1. Ca3Ag3Zn8 (Immm): DFT-r2SCAN plasma frequency 4.77 eV, rms Fermi velocity 6.28 ×10⁵ m/s, resistivity times mean free path 14.8 ×10⁻¹⁶ Ω m², lowest plasma frequency 4.31 eV, highest plasma frequency 5.42 eV, resistivity times mean free path along best axis 11.6 ×10⁻¹⁶ Ω m²
2. Ca4SeTe3 (Cmmm): DFT-PBEsol (remark: doubtful) mean electron effective mass 0.34 m_e
3. V₄N (Cmmm): r2SCAN+rVV10 density of states within about 0.2 eV of the Fermi level 0.497 states/eV per atom
4. CmBr₂ (P6₃/mmc): r2SCAN+rVV10 shifted to the HSE06 gap refractive index at long wavelengths 2.30, electronic permittivity 5.29, refractive index at 589 nm 2.49, birefringence at long wavelengths 0.311, birefringence at 589 nm 0.494, onset of direct absorption at 1 per μm 2.32 eV
5. Ba₄PtTi₂O₁₀ (Cmce), nitrogen substituting for oxygen, 16g (0.23, 0.11, 0.96): r2SCAN with HSE06 band edges emission width at 300 K (electron capture at charge 0) 0.60 eV
6. FePd8In2 (Immm): DFT-r2SCAN volume 16.3 Å³/atom
7. MnFe₂Ge₂ (100) (Pmma), top layer MnFe, then FeGe₂: DFT-r2SCAN work function 3.53 eV
8. ScInTeO₆ (P-31c): DFT-r2SCAN distance to the next valence band 0.00 eV
9. elemental silicon (Ia-3): DFT-r2SCAN volume 18.3 Å³/atom; vs expt.: volume 18.26 Å³/atom (diffraction)
10. Y₄SiSeS₂ (P2/m): DFT-r2SCAN field gradient Vzz (Si) 0.15 ×10²¹ V/m², field gradient's asymmetry (Si) 0.68, field gradient Vzz (Se) -2.63 ×10²¹ V/m², field gradient's asymmetry (Se) 0.93
11. Ag₂SiTeS₄ (P1): r2SCAN+rVV10 shifted to the HSE06 gap refractive index at long wavelengths 3.06, electronic permittivity 9.36, refractive index at 589 nm 4.09, birefringence at long wavelengths 0.869, birefringence at 589 nm 1.949, onset of direct absorption at 1 per μm 2.00 eV
12. BaEr₂CoO₅ (Immm): PBEsol+DMFT at 600 K (remark: 4f levels left out) magnetic ions' share of the states at the poorer edge of the gap by DMFT, taken as 0 if there is no gap or a wide band sets it 1 %